First-principles data

compound & space group & case & method & remark & result & measured \\
\hline
monoclinic BaMgVF7 & P2_1/c, monoclinic & - & r2SCAN+U & - & shear elastic modulus 33.0 GPa; modulus of elasticity in tension 84.1 GPa; transverse contraction ratio 0.28; ρ_calc 4.39 g/cc; bulk modulus of elasticity 62.0 GPa; universal anisotropy index A^U 0.49 & - \\
tetragonal NiRh4Zn5 & P4/mmm, tetragonal & - & r2SCAN & - & average Ni Bader charge -0.16 e; average Rh Bader charge -0.48 e; average Zn Bader charge 0.42 e & - \\
tetragonal VAu8 & I4/mmm, tetragonal & - & r2SCAN & - & resistivity × MFP, worst axis 20.2 ×10⁻¹⁶ Ω m² & - \\
orthorhombic Sc5As4Te & Immm, orthorhombic & - & r2SCAN & - & L* (CIELAB colour) 69; CIELAB a* -1; CIE 1976 b* coordinate -2; C*_ab 2 & - \\
monoclinic Al2(HPO3)3·4H2O & P2_1, monoclinic & - & r2SCAN & - & number of electrons in occupied 3p states per Al atom 0.8; centroid of the occupied Al 3p PDOS (E_VBM = 0) -5.01 eV; number of electrons in occupied 1s states per H atom 0.6; centroid of the occupied H 1s PDOS (E_VBM = 0) -5.29 eV; number of electrons in occupied 3p states per P atom 1.5; centroid of the occupied P 3p PDOS (E_VBM = 0) -5.10 eV & - \\
orthorhombic CrFe2Ni & Cmm2, orthorhombic & - & r2SCAN+SOC & - & orbital magnetic moment of chromium with spins along the b axis -0.010 Bohr magnetons; orbital magnetic moment of nickel with spins along the b axis 0.028 Bohr magnetons; local orbital moment on Cr for spin quantisation along the c axis 0.000 Bohr magnetons; local orbital moment on Ni for spin quantisation along the c axis 0.025 Bohr magnetons & - \\
monoclinic Ba3Sr2CaSi2Cl4 & C2, monoclinic & - & r2SCAN & - & ρ_calc 3.432 g/cc; average nearest-neighbor distance ⟨d_NN⟩ 3.066 Å; cell length a 7.826 Å; lattice parameter b 13.61 Å; lattice parameter c 7.808 Å; β (conventional cell) 106.1 ° & - \\
GaSb-I & - & [001]–[110] shear strain: +1.2% & PBEsol & without LO-TO splitting & highest Γ-point phonon frequency 220 cm-1 & unstrained GaSb (zinc blende, F-43m): highest zone-centre phonon = 225.6 cm⁻¹ (Raman scattering) \\